r²SCAN + SOC predicts that Li1 Mn2 Na3 O6 (space group C2/m) has a MAE density of 0.16 MJ/m³ and a MCA energy of 0.060 meV per magnetic atom.
HSE06 + SOC gives the Ge/Zn0.5Mg0.5S0.1875Se0.8125 heterojunction, coherently strained to (110)-oriented GaAs a band offset VBM(Ge) − VBM(Zn0.5Mg0.5S0.1875Se0.8125) of 1.99 eV, a calculated bandgap of Ge of 0.711 eV and a calculated bandgap of Zn0.5Mg0.5S0.1875Se0.8125 of 2.99 eV.
r²SCAN+U gives K4 Ni1 O4 (space group P4_2/nmc) an average electron effective mass of 16.00 m_0.
r²SCAN gives Ag2 Au1 (space group I4/mmm) an imaginary part of the interband dielectric function at 0.5 eV of 18, an imaginary part of the interband dielectric function at 0.75 eV of 22, an imaginary part of the interband dielectric function at 1 eV of 9.3, an imaginary part of the interband dielectric function at 1.25 eV of 4.0, an imaginary part of the interband dielectric function at 1.5 eV of 2.1 and an imaginary part of the interband dielectric function at 2 eV of 0.88.
r²SCAN+rVV10 predicts that Au1 Cl8 H2 K1 (space group P-1) has a formation energy of -0.80 eV/atom.
r²SCAN+U gives Cl6 K1 Np1 Rb2 (space group P2_1/c) a convex hull distance ΔE_hull of 21 meV per atom and a mass density of 3.20 g cm⁻³.
r²SCAN gives Eu(HF2)2 (space group Fddd) a closest H–F contact distance of 1.14 Å and a closest Eu–F contact distance of 2.51 Å.
r²SCAN gives F1 In1 Mo2 O7 (space group P2/c) a convex hull distance ΔE_hull of 0.0 meV per atom, a cohesive energy of the solid of 5.28 eV/atom and a mass density of 4.88 g cm⁻³.
r²SCAN+rVV10 shifted to the HSE06 gap predicts that Cl6 Ge1 Pb1 Tl2 (space group C2/m) has a calculated optical absorption onset relative to Eg of 0.09 eV, a photon energy at which the direct absorption coefficient reaches 10 μm⁻¹ of 3.42 eV, an α_dir(589 nm) of 0.00 per μm and an ideal solar conversion efficiency of a 0.5 micron thick PV cell without phonon-assisted absorption of 8.8 %.
r²SCAN with HSE06 band edges gives a titanium vacancy (V_{Ti}) in Cu2 Se3 Ti1 (space group C2/m) (growth conditions most conducive to defect formation) (remark: further charges may be stable) a defect formation energy ΔHD,q (q = +1, EF = EV) of 2.84 eV, a defect formation energy ΔHD,q (q = 0, EF = EV) of 2.25 eV, a defect formation energy ΔHD,q (q = -1, EF = EV) of 2.28 eV, a defect formation energy ΔHD,q (q = -2, EF = EV) of 2.38 eV and a defect formation energy ΔHD,q (q = -3, EF = EV) of 3.46 eV.
r²SCAN+rVV10 gives Co1 Cs1 S3 Yb1 (space group Cmcm) a density of states at the Fermi level with spin-orbit coupling of 0.54 per eV per atom.
r²SCAN with HSE06 band edges predicts that indium substituting for cadmium (In_{Cd}) in Cd1 Cs1 O9 P3 (space group Pnma) (growth conditions most conducive to defect formation) has a defect formation energy ΔHD,q (q = +1, EF = EV) of -3.41 eV, a defect formation energy ΔHD,q (q = 0, EF = EV) of 1.76 eV and a defect formation energy ΔHD,q (q = -1, EF = EV) of 6.59 eV.
Measurements on I3 Ir1 (C2/m) find a band gap of 1.49 eV (powder, 295 K, diffuse reflectance). HSE06 gives I3 Ir1 (space group C2/m) a calculated min. direct gap of 2.25 eV, a calculated band gap including spin-orbit coupling of 2.17 eV and a calculated minimum direct band gap with spin-orbit coupling of 2.17 eV.
HSE06 gives Co4 Ni1 Pd1 (space group P-6m2) a near-Fermi-level density of states (DOS, window half-width ≈ 0.2 eV) of 0.331 states/eV per atom, a spin polarization near the Fermi level of -31.20 % and a largest on-site spin moment of 2.159 μB.
r²SCAN gives Am2 F8 Fr1 (space group C2/m) a magnetic moment at the Am site of 5.00 μB.
r²SCAN predicts that ilmenite NaBiO3 (space group R-3) (T = 600 K) has an upper cut-off frequency enclosing 50% of the integrated spectral thermal conductivity κ(ω) for 100 nm grains of 58 cm-1 and an upper cut-off frequency enclosing 90% of the integrated spectral thermal conductivity κ(ω) for 100 nm grains of 179 cm-1.